DFT results

| Crystal | Space group | Method | Result | experiment |
|---|---|---|---|---|
| ScBiTeO₆ | P3̄1c | r²SCAN | shear modulus 64.5 GPa; Young's modulus 168 GPa; Poisson ratio 0.30; density 6.52 g/cm³; hydrostatic bulk modulus 133 GPa; universal anisotropy index 0.57 | - |
| MgIr4Zn2Ge | P4/mmm | r²SCAN | shear modulus 105 GPa; Young's modulus 272 GPa; Poisson ratio 0.29; density 15 g/cm³; hydrostatic bulk modulus 218 GPa; universal anisotropy index 0.08 | - |
| Cu₃AsS₄ | P4̄3m | r²SCAN | shear modulus 31 GPa; Young's modulus 83 GPa | Cu3AsS4 (phase not stated): shear modulus = 47.5 GPa (298 K, ultrasound), Young's modulus = 132 GPa (298 K) |
| Hf₂Ti₄In₂N (hafnium titanium indium nitride) | I4/mmm | r²SCAN | shear modulus 57.5 GPa; Young's modulus 149 GPa; Poisson ratio 0.30; density 8.38 g/cm³; hydrostatic bulk modulus 123 GPa; universal anisotropy index 1.3 | - |
| tellurium(IV) oxide | Fdd2 | r²SCAN | shear modulus 23.7 GPa; Young's modulus 59.0 GPa; Poisson ratio 0.24; density 5.53 g/cm³; hydrostatic bulk modulus 33.3 GPa; universal anisotropy index 10 | TeO2 (P41212): Young's modulus = 45 GPa; TeO2 (P43212): bulk modulus = 48.7 GPa (single crystal, resonant ultrasound down to 10 K); TeO2 (paratellurite, P41212): shear modulus = 19 GPa (298 K, isotropic average); TeO2 (tetragonal 422, P41212): density = 5990 kg/m³; TeO2 (tetragonal, P41212): Poisson's ratio = 0.303 (293 K, Hill average from single-crystal constants, ultrasonic pulse) |
| Pt2Ge3 | Pnma | r²SCAN | shear modulus 64 GPa; Young's modulus 166 GPa | - |
| Y₂ScCrS₆ (yttrium scandium chromium sulfide) | P2₁/c | r²SCAN | shear modulus 44.1 GPa; Young's modulus 113 GPa; Poisson ratio 0.28; density 3.85 g/cm³; hydrostatic bulk modulus 84.5 GPa; universal anisotropy index 0.42 | - |
| PbGd₄Se₃ (lead gadolinium selenide) | I4/mmm | r2SCAN+rVV10 | shear modulus 43 GPa; Young's modulus 109 GPa | - |
| Ba(OH)I | Pnma | r2SCAN+rVV10 | shear modulus 12 GPa; Young's modulus 31 GPa | - |
| Nb₈MnCo₇La₈Ca₈O₄₈ | P1 | r2SCAN+U | shear modulus 67 GPa; Young's modulus 176 GPa | - |
| intermetallic Pt₇Ga | Fm3̄m | r²SCAN | shear modulus 58 GPa; Young's modulus 163 GPa | - |
| intermetallic Mg₂Pt₉Zn | P4/mmm | r²SCAN | shear modulus 82.6 GPa; Young's modulus 220 GPa; Poisson ratio 0.33; density 17.2 g/cm³; hydrostatic bulk modulus 214 GPa; universal anisotropy index 0.60 | - |
| In₂CdP₂Te | Imm2 | r2SCAN+rVV10 | shear modulus 25 GPa; Young's modulus 65 GPa | - |
| MgV₂O₃ (magnesium vanadium oxide) | P3̄m1 | r2SCAN+U | shear modulus 114 GPa; Young's modulus 282 GPa | - |
| HfNiP₂ (hafnium nickel phosphide) | P4/nmm | r²SCAN | shear modulus 83.7 GPa; Young's modulus 216 GPa; Poisson ratio 0.29; density 8.78 g/cm³; hydrostatic bulk modulus 169 GPa; universal anisotropy index 0.06 | - |
| MgAg₂SiTe₄ | I4̄ | r2SCAN+rVV10 | shear modulus 14 GPa; Young's modulus 37 GPa | - |
| intermetallic Co₃Ir₇ | C2/m | r²SCAN | shear modulus 173 GPa; Young's modulus 435 GPa; Poisson ratio 0.26; density 18.9 g/cm³; hydrostatic bulk modulus 304 GPa; universal anisotropy index 0.39 | - |
| V₃B₂ (vanadium boride) | P4/mbm | r²SCAN | shear modulus 214 GPa; Young's modulus 509 GPa | - |
| intermetallic Sr₂Au₂Sn | P4/mbm | r²SCAN | shear modulus 14 GPa; Young's modulus 38 GPa | - |
| intermetallic Pt₇Au | Fm3̄m | r²SCAN | shear modulus 53 GPa; Young's modulus 150 GPa | - |
| intermetallic PdZn₇ | Fm3̄m | r²SCAN | shear modulus 38.8 GPa; Young's modulus 104 GPa; Poisson ratio 0.35; density 8.42 g/cm³; hydrostatic bulk modulus 113 GPa; universal anisotropy index 1.5 | - |
| Ba2TiO4 | Pnma | r²SCAN | shear modulus 25 GPa; Young's modulus 66 GPa | - |
| Nb6VFe | I4/mmm | r²SCAN | shear modulus 47.2 GPa; Young's modulus 129 GPa; Poisson ratio 0.37; density 8.29 g/cm³; hydrostatic bulk modulus 164 GPa; universal anisotropy index 0.43 | - |
| K₃GaS₃ (potassium gallium sulfide) | P2₁/c | r²SCAN | shear modulus 10 GPa; Young's modulus 27 GPa | - |
| intermetallic Y₃Cu₈Zn | R3m | r²SCAN | shear modulus 33.3 GPa; Young's modulus 89.8 GPa; Poisson ratio 0.35; density 7.38 g/cm³; hydrostatic bulk modulus 99.5 GPa; universal anisotropy index 0.07 | - |
| RbCd(NO2)3 | R3 | r²SCAN | shear modulus 14.8 GPa; Young's modulus 39.0 GPa; Poisson ratio 0.32; density 3.62 g/cm³; hydrostatic bulk modulus 35.8 GPa; universal anisotropy index 0.67 | - |
| W₃O₈ (tungsten oxide) | Cmmm | r2SCAN+U | shear modulus 93 GPa; Young's modulus 240 GPa | - |
| Fe₂InO₄ (iron indium oxide) | C2/m | r²SCAN | shear modulus 55 GPa; Young's modulus 148 GPa | - |
| Sr₅Si₂As | I4/mcm | r²SCAN | shear modulus 26.3 GPa; Young's modulus 63.6 GPa; Poisson ratio 0.21; density 3.74 g/cm³; hydrostatic bulk modulus 35.6 GPa; universal anisotropy index 0.22 | - |
| HfVSi | P4/nmm | r²SCAN | shear modulus 79.8 GPa; Young's modulus 207 GPa; Poisson ratio 0.30; density 9.00 g/cm³; hydrostatic bulk modulus 171 GPa; universal anisotropy index 5.9 | - |
| intermetallic Ca₆MgAl₂ | Immm | r²SCAN | shear modulus 13.7 GPa; Young's modulus 34.9 GPa; Poisson ratio 0.27; density 1.74 g/cm³; hydrostatic bulk modulus 25.8 GPa; universal anisotropy index 0.46 | - |
| BaAgCuS₂ (barium silver copper sulfide) | Cmme | r²SCAN | shear modulus 16.9 GPa; Young's modulus 46.1 GPa; Poisson ratio 0.36; density 5.62 g/cm³; hydrostatic bulk modulus 53.5 GPa; universal anisotropy index 5.8 | - |